Reported measurements

As measured, C9H8BrIOSe (P21, Z = 2, 293 K, diffraction) is found to have a unit cell volume of 586 Å³.
CsCuCl3 (α, P63/mmc, 10 atoms per cell, single crystal, 430 K, X-ray diffraction) was studied experimentally, and its unit cell volume equals 276.6 Å³.
BaAl2O4 (hexagonal P6_3, P63, 56 atoms per cell, 298 K) was studied experimentally, and its unit cell volume equals 831.4 Å³.
As measured, Al8Mn4U (Mn12Th type, I4/mmm, 26 atoms per cell, 300 K, neutron powder diffraction) is found to have a unit cell volume of 398.7 Å³.
As measured, CuB2O4 (I-42d, 84 atoms per cell, diffraction) is found to have a unit cell volume of 741.2 Å³.
As measured, Na2CaSiO4 (P213, 32 atoms per cell, diffraction) is found to have a unit cell volume of 418.5 Å³.
As measured, NaNiAsO4 (R-3, hexagonal axes, 42 atoms per cell) is found to have a unit cell volume of 562.8 Å³.
PrOs4P12 (skutterudite, Im-3, Z = 2) was studied experimentally, and its unit cell volume equals 527.8 Å³.
ZrSiO4 (zircon, I41/amd, Z = 4, powder, synthetic, undoped, X-ray diffraction) was studied experimentally, and its unit cell volume equals 260.8 Å³.
Be13Np (NaZn13 type, Fm-3c, 112 atoms per cell, Np-rich side of homogeneity range) was studied experimentally, and its unit cell volume equals 1079 Å³.
As measured, CuC6ON2H6I (P21/c, Z = 4, 173 K, diffraction) is found to have a unit cell volume of 873 Å³.
BaZnGeSe4 (Ama2, 28 atoms per cell) was studied experimentally, and its unit cell volume equals 801.8 Å³.